Computed values

[r²SCAN] NiPdSi [#62]: modulus of rigidity (G) = 65 GPa, modulus of elasticity = 177 GPa
[r²SCAN] ScMn2 [#63]: modulus of rigidity (G) = 60 GPa, modulus of elasticity = 138 GPa
[r²SCAN] RhPdIn2 [#225]: modulus of rigidity (G) = 31 GPa, modulus of elasticity = 88 GPa
[r²SCAN] KRuRhSb2 [#129]: modulus of rigidity (G) = 19 GPa, modulus of elasticity = 48 GPa
[GGA-PBE] GdCuZn [#44]: modulus of rigidity (G) = 21.3 GPa, modulus of elasticity = 58 GPa
[r²SCAN] EuWN2H [#123]: modulus of rigidity (G) = 116 GPa, modulus of elasticity = 292 GPa
[GGA-PBE] D1a WNi4: modulus of rigidity (G) = 97.8 GPa, modulus of elasticity = 258 GPa [experimental value: WNi4 (alloy, Fm-3m): Young's modulus = 253 GPa (film, nanoindentation)]
[r²SCAN] CaGd2TlN [#123]: modulus of rigidity (G) = 60.2 GPa, modulus of elasticity = 143 GPa
[r²SCAN] ZrNi4Si2 [#136], non-spin-polarized: modulus of rigidity (G) = 92 GPa, modulus of elasticity = 238 GPa
[r2SCAN+rVV10] TlTaOCl4 [#5]: modulus of rigidity (G) = 17 GPa, modulus of elasticity = 41 GPa
[r²SCAN] MnCo3B4 [#25]: modulus of rigidity (G) = 162 GPa, modulus of elasticity = 402 GPa
[r²SCAN] HfBeB [#194]: modulus of rigidity (G) = 172 GPa, modulus of elasticity = 395 GPa
[r²SCAN] ScIr2Si2 [#14]: modulus of rigidity (G) = 93 GPa, modulus of elasticity = 241 GPa
[r²SCAN] GdPd2Hg [Fm-3m]: modulus of rigidity (G) = 14.4 GPa, modulus of elasticity = 41 GPa
[r²SCAN] ThP7 [#19]: modulus of rigidity (G) = 46 GPa, modulus of elasticity = 117 GPa
[r²SCAN] PdInGa [P4/nmm]: modulus of rigidity (G) = 17 GPa, modulus of elasticity = 48 GPa
[r²SCAN] CaLu2Au3 [#164]: modulus of rigidity (G) = 35 GPa, modulus of elasticity = 92 GPa
[r²SCAN] ScTiNbB6 [#187]: modulus of rigidity (G) = 252.9 GPa, modulus of elasticity = 568 GPa
[r²SCAN] ScFeGa5 [P4/mmm]: modulus of rigidity (G) = 55 GPa, modulus of elasticity = 137 GPa
[r2SCAN+rVV10] Hg2UO4 [#12]: modulus of rigidity (G) = 31 GPa, modulus of elasticity = 84 GPa
[r²SCAN] MgCrB4 [P6/mmm], no spin: modulus of rigidity (G) = 173 GPa, modulus of elasticity = 405 GPa
[r2SCAN+rVV10] CsAgCl2 [Cmcm]: modulus of rigidity (G) = 9 GPa, modulus of elasticity = 25 GPa
[r²SCAN] FeCo2NiB4 [#25]: modulus of rigidity (G) = 156.8 GPa, modulus of elasticity = 400 GPa
[r²SCAN] GdLuSeS [#160]: modulus of rigidity (G) = 46 GPa, modulus of elasticity = 117 GPa